First-principles data

ZnO, at 6 GPa
functional: GGA-PBEsol
elastic constant C$_{13}$: 142.2 GPa
elastic constant C$_{33}$: 235.2 GPa
elastic constant C$_{44}$: 30.86 GPa
Poisson's ratio (Voigt–Reuss–Hill average): 0.407
polycrystalline P-wave velocity: 6.066 km/s
transverse wave speed c$_T$ in a polycrystalline solid: 2.399 km/s
experiment: ZnO (P63mc) at ambient pressure: C13 105.1 GPa (single crystal), C44 42.47 GPa (single crystal, 300 K), Poisson's ratio 0.34; ZnO (zincite, P63mc) at ambient pressure: C33 210.9 GPa (single crystal, 298 K), longitudinal speed of sound 6.4 km/s, transverse speed of sound 2.95 km/s

CuAuTi$_2$ in No. 99
functional: GGA-PBEsol
elastic constant C$_{13}$: 126.4 GPa
elastic constant C$_{33}$: 228.3 GPa
elastic constant C$_{44}$: 97.31 GPa
Poisson's ratio (Voigt–Reuss–Hill average): 0.303
polycrystalline P-wave velocity: 5.039 km/s
transverse wave speed c$_T$ in a polycrystalline solid: 2.679 km/s